{"formula": "monoclinic BiSbTe3", "sg": "P2_1/m, monoclinic", "xc": "r2SCAN + SOC", "remark": "The undoped crystal's own electrons and holes change the coefficient by 10 μV/K or more up to 10¹⁸ per cm³ at 300 K, up to 10²⁰ at 600 K and up to 10²⁰ at 900 K, and the second set's often at heavier doping and lower temperature too. Those values, of which some even have their sign reversed, hang on the gap, and on giving electrons and holes the same relaxation time. r2SCAN usually makes a gap too narrow. HSE06 gives these bands a gap of 0.33 eV", "intrinsic Seebeck coefficient along the direction of highest electrical conductivity at room temperature [μV/K]": -107, "intrinsic Seebeck coefficient along the direction of highest electrical conductivity at 600 K [μV/K]": -46, "intrinsic Seebeck coefficient along the direction of highest electrical conductivity at 900 K [μV/K]": -33, "Seebeck coefficient S of the undoped material at room temperature along the axis of second-highest conductivity [μV/K]": -22, "Seebeck coefficient S of the undoped material at 600 K along the axis of second-highest conductivity [μV/K]": -73, "Seebeck coefficient S of the undoped material at 900 K along the axis of second-highest conductivity [μV/K]": -74}
{"formula": "Ti3MoNi2", "sg": "P4/mmm", "xc": "PET-OMat-S (machine-learned potential)", "elastic stiffness constant C44 [GPa]": 36.70, "Poisson's ratio (Hill)": 0.367, "longitudinal sound velocity v_l (polycrystalline) [km s⁻¹]": 5.589, "S-wave velocity of the polycrystalline material [km s⁻¹]": 2.560, "Debye temperature derived from elastic moduli [K]": 353.2}
{"formula": "Rb2AuF", "sg": "R-3m", "xc": "vdW-DF2", "mean atomic volume [A^3/atom]": 32.5}
{"formula": "Ta-Si-La-O glass (cation ratio Ta:Si:La = 63:24:13)", "xc": "r2SCAN+rVV10", "remark": "a learned potential made the glass; this method failed its lab check; its conductivities tend to be low", "k_AF (T = 100 K) [W/mK]": 0.337, "k_AF (T = 150 K) [W/mK]": 0.449, "k_AF (T = 200 K) [W/mK]": 0.529, "k_AF (T = 250 K) [W/mK]": 0.588, "k_AF (T = 400 K) [W/mK]": 0.693, "k_AF (T = 500 K) [W/mK]": 0.730}
{"formula": "rhombohedral Cd2HgMg2Te5", "sg": "R3m, rhombohedral", "case": "under biaxial strain of -2.4% in the (0001) plane", "xc": "HSE06 hybrid DFT", "lowest zone-center optical phonon frequency (negative if imaginary) [1/cm]": 19.04}
{"formula": "monoclinic C4H4N8", "sg": "P2_1/c, monoclinic", "case": "external pressure of 2 GPa", "xc": "r2SCAN+D3(BJ)", "longest N bond length in the first coordination shell [Å]": 1.368, "relative volume change [%]": -9.748}
{"formula": "m-hafnia", "case": "interstitial oxygen neighboring interstitial hydrogen (O_i–H_i)", "xc": "r2SCAN meta-GGA", "complex binding energy (positive means attraction) for (H_i-O_i)^{+1} formed from H_i^{+1} + O_i^{0} [eV]": 0.24, "complex binding energy (positive means attraction) for (H_i-O_i)^{-1} formed from H_i^{+1} + O_i^{-2} [eV]": 1.05, "complex binding energy (positive means attraction) for (H_i-O_i)^{-3} formed from H_i^{-1} + O_i^{-2} [eV]": -0.11}
{"formula": "Ag4Zn2Al3", "sg": "C2/m", "xc": "r2SCAN meta-GGA", "elastic tensor component C46 [GPa]": 5.4}
{"formula": "tetragonal GaMnNi2", "sg": "I4/mmm, tetragonal", "case": "(100) surface plane", "xc": "r2SCAN meta-GGA", "surface energy per unit area [J m-2]": 1.92}
{"formula": "hexagonal thallium cobalt trichloride (TlCoCl3)", "sg": "P6_3/mmc, hexagonal", "case": "(10-10) surface plane, 11.7 Å thick", "xc": "r2SCAN meta-GGA", "net magnetization [μ_B/atom]": 0.60}
{"formula": "tetragonal Al3Ni12Ti", "sg": "P4/mmm, tetragonal", "xc": "r2SCAN meta-GGA", "electric field gradient (EFG) V_zz at titanium nuclei [×10²¹ V/m²]": 0.36, "η_Q(Ti)": 0.00, "unsigned quadrupole coupling constant (QCC) of Ti [MHz]": 2.16, "frequency of the uppermost Ti NQR line [MHz]": 0.463}
{"formula": "monoclinic Ca2NbO6Ti", "sg": "P2_1/m, monoclinic", "case": "(12-1) surface plane, top layer 4 O, then O", "xc": "r2SCAN meta-GGA", "work function Φ [eV]": 3.16}
{"formula": "cubic Be3Te4Zn", "sg": "P-43m, cubic", "case": "terbium dopant on a zinc site (Tb_Zn)", "xc": "r2SCAN with HSE06 band edges", "remark": "4f levels left out", "ε(+1/0) − E_v [eV]": 1.78, "donor ionization energy (+1/0) [eV]": 0.93, "acceptor ionization energy (0/-1) [eV]": 2.48}
{"formula": "monoclinic Au2CdGeSe2Te2", "sg": "C2, monoclinic", "xc": "DFT-LDA", "ΔH_f [eV/atom]": 0.00}
{"formula": "triclinic O8P2SrZr", "sg": "P-1, triclinic", "case": "(001) surface plane, top layer 2 O, then P, from the bulk band edges", "xc": "HSE06 hybrid DFT", "CBM depth below vacuum [eV]": 3.11}
{"formula": "orthorhombic CFN2Y", "sg": "Cmcm, orthorhombic", "xc": "r2SCAN meta-GGA", "unsigned quadrupole coupling constant (QCC) of N [MHz]": 0.698, "frequency of the uppermost N NQR line [MHz]": 0.585, "electric field gradient (EFG) V_zz at fluorine nuclei [×10²¹ V/m²]": -5.56, "η_Q(F)": 0.10}
{"formula": "cubic AsBa2LaO6", "sg": "Fm-3m, cubic", "case": "T = 600 K", "xc": "r2SCAN meta-GGA", "frequency ω at which the normalized cumulative κ_L reaches 50% [1/cm]": 78, "frequency ω at which the normalized cumulative κ_L reaches 90% [1/cm]": 241}
{"formula": "tetragonal Mg5S4Se", "sg": "I4/mmm, tetragonal", "xc": "HSE06+D3", "net magnetization [μ_B/atom]": 0.00}
{"formula": "SrFeTeO6", "sg": "C2", "xc": "r2SCAN meta-GGA", "remark": "without scattering by spins", "phononic thermal conductivity κ_ph parallel to the crystallographic a axis at room temperature from the BTE at the r2SCAN level [W/mK]": 7.39, "lattice thermal conductivity along the b axis at room temperature (BTE, r2SCAN) [W/mK]": 6.86, "c-axis κ_lat at room temperature from first-principles Boltzmann transport (r²SCAN) [W/mK]": 4.09, "isotope-pure κ_ph at room temperature, averaged over directions (BTE, r2SCAN) [W/mK]": 6.15, "maximum directional lattice thermal conductivity at room temperature from the Boltzmann transport equation with r2SCAN [W/mK]": 7.39}
{"formula": "triclinic CdGa2SSe3", "sg": "P1, triclinic", "xc": "r2SCAN+rVV10", "first-neighbor distance r(Ga–S) [Å]": 2.29, "first-neighbor distance r(Ga–Se) [Å]": 2.41, "first-neighbor distance r(Cd–S) [Å]": 2.54}
{"formula": "tetragonal Ru5Si2TaY2", "sg": "P4/mbm, tetragonal", "xc": "r2SCAN meta-GGA", "silicon 3p occupation number per atom": 2.6, "DOS-weighted average of E − E_F over occupied Si 3p states [eV]": -4.02}
{"formula": "tetragonal C5Cr2Ta5", "sg": "I4/mmm, tetragonal", "xc": "r2SCAN meta-GGA", "net magnetization [μ_B/atom]": 0.00}
{"formula": "orthorhombic AlP3Si", "sg": "Pnma, orthorhombic", "case": "CB electrons", "xc": "HSE06 + SOC", "Seebeck coefficient S at T = 600 K and doping concentration 1e+18 cm⁻³ [μV/K]": -493, "Seebeck coefficient S at T = 600 K and doping concentration 1e+19 cm⁻³ [μV/K]": -298, "Seebeck coefficient S at T = 600 K and doping concentration 1e+20 cm⁻³ [μV/K]": -126}
{"formula": "NbSe2", "sg": "P63mc", "experiment": "NbSe2 (P-6m2): volume 21.56 Å³/atom (diffraction)", "xc": "vdW-DF3-opt2", "mean atomic volume [A^3/atom]": 21.5}